Crystal	Space group	Functional	Result	measured
RhLaS3	Pnma	HSE06	calculated smallest direct band-gap energy Eg,dir 1.27 eV	-
TaSbO4	Pnna	HSE06	calculated smallest direct band-gap energy Eg,dir 4.17 eV	TaSbO4 (Pna21): band gap = 3.7 eV (powder, diffuse reflectance)
K2MnCl5	I4mm	HSE06	calculated smallest direct band-gap energy Eg,dir 2.15 eV	-
NiNaRb2F6	I4/mmm	GW (G₀W₀@r2SCAN)	calculated smallest direct band-gap energy Eg,dir 3.78 eV; calculated band gap with SOC 3.78 eV; absolute energy difference between the majority- and minority-spin VBMs 0.26 eV; CBM splitting between the two spin channels 1.02 eV; quasiparticle renormalization factor Z at the VBM 0.73; renormalisation factor Z at the conduction-band minimum 0.71	-
MgPa8S17	C2/m	HSE06	calculated smallest direct band-gap energy Eg,dir 1.61 eV	-
VTiCrS4	Cm	r2SCAN	calculated smallest direct band-gap energy Eg,dir 0.27 eV	-
SnCdCs2Te4	C2/c	HSE06	calculated smallest direct band-gap energy Eg,dir 1.42 eV; ρ_calc 4.66 g/cm3; formation energy ΔEcp relative to the most competing phases -5 meV atom⁻¹	-
BiAgGe2Se4	Cm	HSE06	calculated smallest direct band-gap energy Eg,dir 0.98 eV	-